In the gas phase, lithium has an electron affinity of 0.62 eV as a free atom.

The electron affinity of beryllium is not positive, as its atom forms no stable anion.

The electron affinity of boron is 0.28 eV.

The electron affinity of the carbon atom is 1.26 eV.

The electron affinity of nitrogen is not positive, as its atom forms no stable anion.

What is the electron affinity of oxygen? It is 1.46 eV.